DFT results

Task: estimate the hybrid DFT (HSE06) result for C9H9N3O6 (No. 2).
Answer: calculated E_gap 3.42 eV

Q: What does DFT (PBEsol) give for chalcopyrite AgInTe2?
A: The calculated E_gap is 0.08 eV.
Measurements on it find a band gap of 1.03 eV.

Task: estimate the DFT (r2SCAN) result for K2TeO3 (No. 147).
Answer: calculated E_gap 3.91 eV

Q: What does hybrid DFT (HSE06) give for Au2ZnSiS4 (Pmn21) (-3.6% biaxial strain in the (001) plane)?
A: The calculated E_gap is 2.31 eV.

Q: What does hybrid DFT (HSE06) give for BiCuSCl2 (No. 63)?
A: The calculated E_gap is 1.63 eV.
Experiment gives it a band gap of 1.44 eV (polycrystal, optical transmission).

Task: estimate the hybrid DFT (HSE06) result for Sr4Mn2O7 (No. 14).
Answer: calculated E_gap 3.64 eV

Task: estimate the hybrid DFT (HSE06) result for Sr3AlP3 (No. 64).
Answer: calculated E_gap 1.79 eV

Task: estimate the hybrid DFT (HSE06) result for GeSi2O6 (No. 15).
Answer: calculated E_gap 6.63 eV

Task: estimate the hybrid DFT (HSE06) result for Ba3PdPt2Mn3Ga3 (Cm).
Answer: calculated E_gap 0.00 eV

Task: estimate the GW (G0W0@r²SCAN) result for C22H24S2 (No. 2) (at 2 GPa).
Answer: calculated E_gap 4.22 eV

Task: estimate the PBE0 result for alpha-Co2SiO4.
Answer: calculated E_gap 4.85 eV

Task: estimate the r²SCAN+SOC result for BaSrTiSe4 (No. 11).
Answer: calculated E_gap 2.07 eV

Q: What does hybrid DFT (HSE06) give for GeSi3O8 (No. 154)?
A: The calculated E_gap is 6.97 eV.

Q: What does hybrid DFT (HSE06) give for In3Si23 (No. 223)?
A: The calculated E_gap is 0.00 eV.

Task: estimate the hybrid DFT (HSE06) result for AgRhF6 (Fm-3m).
Answer: calculated E_gap 0.77 eV

Q: What does hybrid DFT (HSE06) give for C20H18I4N4O2 (No. 2)?
A: The calculated E_gap is 0.83 eV.